DFT results

According to GW (G0W0 from PBE), cassiterite (tin(IV) oxide) (-3% (001) biaxial strain) has a theoretical band gap of 2.70 eV. In experiments on unstrained SnO2 (P42/mnm), the band gap is 3.5 eV (approximate).

At the DFT-HSE06 level, Cs2S in P-3m1 shows a theoretical band gap of 2.75 eV.

At the r2SCAN0 level, Mg2BeF6 in P-31m shows a theoretical band gap of 11.30 eV.

At the DFT-HSE06 level, half-Heusler ScNiBi shows a theoretical band gap of 0.27 eV.

At the DFT-PBEsol level, Zn2SnGeO6 in R3 (+1.5% (10-10) biaxial strain) shows a theoretical band gap of 1.21 eV.

At the DFT-PBEsol level, CrB-type LaGa shows a theoretical band gap of 0.00 eV.

At the HSE06@PBE level, K3NaH4 in Pm-3m shows a theoretical band gap of 3.23 eV.

At the SCAN level, β-Si3N4 in P63/m shows a theoretical band gap of 4.95 eV. When Si3N4 (amorphous) is measured, the band gap is 5.0 eV (298 K).

According to GW (G0W0 from r2SCAN), lithium zinc vanadate (LiZnVO4) in P2_1 has a theoretical band gap of 5.86 eV.

At the r2SCAN+rVV10 level, PaTaO5 in C2/c shows a theoretical band gap of 3.19 eV.

At the DFT-HSE06 level, LaYSe2S in P2_1/m shows a theoretical band gap of 2.10 eV.

According to DFT-PBE, Ca2TeSe in P4/mmm has a theoretical band gap of 1.85 eV.

According to DFT-PBE, InAlN2 in R3m (+3% biaxial strain in (0001), no Poisson relaxation) has a theoretical band gap of 0.75 eV. Experiment gives Al0.5In0.5N (alloy, wurtzite, P63mc) an optical gap of 2.56 eV (film, sputtered on sapphire, degenerate n-type 10^20-10^21 cm-3, Burstein-Moss shifted).

At the DFT-r2SCAN level, PuZn2 in Fd-3m shows a theoretical band gap of 0.00 eV.

According to DFT-HSE06, beta-NaFeO2-type lithium gallium disulfide has a theoretical band gap of 4.25 eV. Experimentally, it has a band gap of 4.15 eV (orthorhombic Pna21, single crystal, optical absorption).

At the DD-r2SCANH with spin-orbit coupling level, K2HgTiO4 in Amm2 shows a theoretical band gap of 3.04 eV.